With HSE06 + SOC, we obtain for electrons in RbSrPO4 (space group Pnma) a S (600 K, doping 1e+18 cm⁻³) of -478 uV/K, a S (600 K, doping 1e+19 cm⁻³) of -282 uV/K and a S (600 K, doping 1e+20 cm⁻³) of -112 uV/K.
With r2SCAN, we obtain for Pt₂CuGe (space group Fmmm, orthorhombic) an electric field gradient (EFG) Vzz at copper nuclei of -5.07 ×10²¹ V/m², a quadrupole asymmetry parameter for copper of 0.20, an unsigned quadrupole coupling constant (QCC) of Cu of 27.0 MHz, a highest-frequency Cu NQR line of 13.6 MHz, an electric field gradient (EFG) Vzz at germanium nuclei of -0.75 ×10²¹ V/m² and a quadrupole asymmetry parameter for germanium of 0.83.
Calculations on Mo replacing In in chalcopyrite silver indium selenide (1/8 substitution) with BLYP yield a total spin moment ms of the cell of 1.076 μB and a largest single-site spin moment (m_max) of 0.816 μB.
With rVV10, we obtain for C46H44N6S2 (space group P-1) an E_form of -0.05 eV/atom.
Calculations on Ti₃Cd₂ (space group R3̄m, rhombohedral) with PBEsol yield an E_form of 0.09 eV/atom.
Calculations on the (101) surface of CuSO₄ (copper sulfate) (space group P4̄2c, tetragonal) (7.9 Å thick layer) with r2SCAN (remark: doubtful: it includes the strain energy of another functional's geometry) yield a surface energy per unit area of 0.10 J/m^2.
Experiment gives Y3Sc2Al3O12 (Ia-3d) a volume of 11.55 Å³/atom (diffraction). With SCAN, we obtain for Y3Sc2Al3O12 (space group Ia-3d) a mean atomic volume of 11.7 Å3/atom.
With r2SCAN+rVV10, we obtain for MnGe₆Se₈ (space group R3̄, rhombohedral) a mean Bader effective charge QB of Mn of 1.17 e, a mean Bader effective charge QB of Ge of 0.64 e and a mean Bader effective charge QB of Se of -0.63 e.
Calculations on BaSrTe₂ (space group R3m, rhombohedral) with r2SCAN yield an E_form of -2.01 eV/atom.
Calculations on Pd₂ZrO₆ (space group P3̄1m, trigonal) (temp. 300 K) with r2SCAN yield a wavenumber below which modes carry 50% of the heat in a polycrystal with 100 nm grains of 122 cm⁻¹ and a wavenumber below which modes carry 90% of the heat in a polycrystal with 100 nm grains of 268 cm⁻¹.
With r2SCAN+rVV10, we obtain for K₂NiVSe₄ (space group Fddd, orthorhombic) an average Bader volume of K of 21.9 Å³, an average Bader volume of Ni of 14.0 Å³, an average Bader volume of V of 10.8 Å³ and an average Bader volume of Se of 35.8 Å³.
With the study of a defect (r2SCAN, against HSE06's band edges), we obtain for interstitial F in Sc2TiO5 (space group Cmc21) an E_f(defect) at EF = (EV + EC)/2 for the most favorable chemical potentials of 0.99 eV and a mid-gap formation enthalpy ΔHf of the F interstitial (Δμ_F = 0 relative to the element) of -2.13 eV.
Calculations on Sr9Ge3N2 (space group P-3m1) with r2SCAN yield an average Bader volume of Sr of 22.2 Å³, an average Bader volume of Ge of 55.2 Å³ and an average Bader volume of N of 19.0 Å³.
With r2SCAN+U, we obtain for RbMnF4 (space group P21/c) an E_hull of 0.0 meV/atom and a density of 3.90 g/cm3.
With r2SCAN, we obtain for Ti₅Ge₂Sb (space group I4/mcm, tetragonal) a mean imaginary dielectric constant ε₂ due to interband transitions at wavelengths of 800 to 2500 nm of 28.
Calculations on Sn₃S (space group Pmm2, orthorhombic) with r2SCAN+rVV10 yield an electric field gradient (EFG) Vzz at sulfur nuclei of 3.33 ×10²¹ V/m², a quadrupole asymmetry parameter for sulfur of 0.22, an unsigned quadrupole coupling constant (QCC) of S of 5.59 MHz and a highest-frequency S NQR line of 2.82 MHz.
With PBEsol, we obtain for Ag₂Al₇(112̄0) (space group P3̄1m, trigonal) (10.2 Å thick layer) a surface energy per unit area of 1.04 J/m^2.
With r2SCAN, we obtain for Y4ZnInAl2 (space group R-3m) an unsigned quadrupole coupling constant (QCC) of In of 10.7 MHz, a highest-frequency In NQR line of 1.79 MHz, an electric field gradient (EFG) Vzz at aluminum nuclei of 0.13 ×10²¹ V/m², a quadrupole asymmetry parameter for aluminum of 0.00, an unsigned quadrupole coupling constant (QCC) of Al of 0.467 MHz and a highest-frequency Al NQR line of 0.140 MHz.
Calculations on Mg₂GeBi (space group R3m, rhombohedral) with r2SCAN+rVV10 yield an unscreened Drude plasma frequency ħω_p of 4.44 eV, a lowest principal unscreened plasma frequency of 4.05 eV, a lowest volume plasmon energy Ep of 14.00 eV, a solar energy absorption of an opaque layer of 52 % and a hyperbolic spectral bandwidth Δ(ħω) of 0.04 eV.
Calculations on InSiTe₃ (space group C2/m, monoclinic) (temp. 600 K) with r2SCAN+rVV10 yield a lattice thermal conductivity along the a axis within a single 100 nm grain of 1.2 W/m·K, a lattice contribution to the thermal conductivity along b within one grain of size 100 nm of 1.1 W/m·K and a lattice contribution to the thermal conductivity along c within one grain of size 100 nm of 0.38 W/m·K.
Calculations on Ni₂GeSi (space group P2₁/m, monoclinic) with r2SCAN yield an average on-site force constant of Ni of 155 N/m, an average on-site force constant of Ge of 159 N/m and an average on-site force constant of Si of 166 N/m.
With r2SCAN, we obtain for CrFeGaC (space group P3̄m1, trigonal) a Cr 3d projected DOS at the Fermi level (states/eV per Cr atom) of 0.16, a Fe 3d projected DOS at the Fermi level (states/eV per Fe atom) of 0.29, a Ga 4s projected DOS at the Fermi level (states/eV per Ga atom) of 0.013, a Ga 4p projected DOS at the Fermi level (states/eV per Ga atom) of 0.072 and a C 2p projected DOS at the Fermi level (states/eV per C atom) of 0.023.
Calculations on spinel CaY₂S₄ with r2SCAN+rVV10 shifted to the HSE06 gap yield an absorption threshold for vertical transitions at α = 10 μm⁻¹ of 4.03 eV, a direct optical absorption coefficient α at λ = 589 nm of 0.00 per μm and an ideal solar cell efficiency for a 0.5 μm thick absorber with direct absorption only of 0.5 %.
Calculations on Ba₂Sr₆PdAu (space group Fm3̄m, cubic) with r2SCAN yield a mean Bader effective charge QB of Ba of 0.35 e, a mean Bader effective charge QB of Pd of -2.58 e and a mean Bader effective charge QB of Au of -2.36 e.